Calculated properties

When CsK2Sb (Fm-3m) is calculated with r2SCAN meta-GGA, the calculated Eg^dir is 1.574 eV. As measured, it has a band gap of 1.0 eV (cubic, AlCu2Mn type, p-type).

We ran HSE06@PBE on Mo2S3Se (Pmn21) and found that its calculated Eg^dir is 1.771 eV.

We ran HSE06 hybrid DFT on CaCl₂ (calcium dichloride) (Fm3̄m, cubic) (at the lattice parameters of SrCl₂) and found that its calculated Eg^dir is 6.272 eV. As measured, unstrained CaCl2 (Pnnm) has a band gap of 10.5 eV (single crystal, XPS and quantum yield).

When trigonal elemental selenium (P3₂21, trigonal) (under an applied pressure of 1 GPa) is calculated with DFT-LDA, the calculated Eg^dir is 0.256 eV. In the lab, Se (P3221) at ambient pressure shows a smallest direct gap of 1.95 eV (at an unstated temperature).

When cubic aluminium antimonide (under an applied pressure of 0.5 GPa) is calculated with PBE0, the calculated Eg^dir is 3.166 eV. Measurements on AlSb (F-43m) at ambient pressure find a smallest direct gap of 2.2 eV.

We ran PBE+D3(BJ) on ordered In₀.₅Ga₀.₅N (P4̄m2, tetragonal) (-2% [100] uniaxial strain) and found that its calculated Eg^dir is 0.172 eV. In experiments on In0.5Ga0.5N (alloy, wurtzite, P63mc), the band gap is 1.75 eV (film, 295 K, optical absorption).

When antifluorite dirubidium telluride (Fm3̄m, cubic) (-3% [001] uniaxial strain) is calculated with HSE06 hybrid DFT, the calculated Eg^dir is 2.795 eV.

We ran DFT-LDA on TiS2 (Pbcn) and found that its calculated Eg^dir is 0.345 eV.